Laboratory data

Experiments find that HoS (NaCl type, Fm-3m, 8 atoms per cell) has a unit cell volume of 163.2 Å³.

Experiments find that CeRh2As2 (CaBe2Ge2-type tetragonal, P4/nmm, 10 atoms per cell, 300 K, x-ray diffraction) has a unit cell volume of 181 Å³.

Experiments find that C4H9N7 (P21/m, Z = 2, 273 K, diffraction) has a unit cell volume of 376.6 Å³.

Experiments find that Mn2RuSi (F-43m, Z = 4) has a unit cell volume of 197.7 Å³.

Experiment gives Mn2Mo3O8 (P63mc, 26 atoms per cell, 293 K, diffraction) a unit cell volume of 298.4 Å³.

Experiment gives PH3O4 (P212121, Z = 8, 295 K, diffraction) a unit cell volume of 535.6 Å³.

Experiments find that UNi5 (F-43m, 24 atoms per cell, single crystal, single-crystal diffraction) has a unit cell volume of 313.8 Å³.

Experiments find that Ca3Al2(SiO4)3 (grossular, Ia-3d, 160 atoms per cell, synthetic) has a unit cell volume of 1664 Å³.

Experiment gives C5H7O2N3 (P-1, Z = 2, 293 K, diffraction) a unit cell volume of 324.4 Å³.

Experiment gives FeS2 (pyrite, Pa-3, Z = 4, natural mineral, XRD Rietveld) a unit cell volume of 157.5 Å³.

Experiment gives Sb (R-3m, hexagonal axes, 6 atoms per cell, 301 K, X-ray diffraction) a unit cell volume of 181.2 Å³.

Experiments find that TiMnO3 (R3c, hexagonal axes, Z = 6) has a unit cell volume of 321.4 Å³.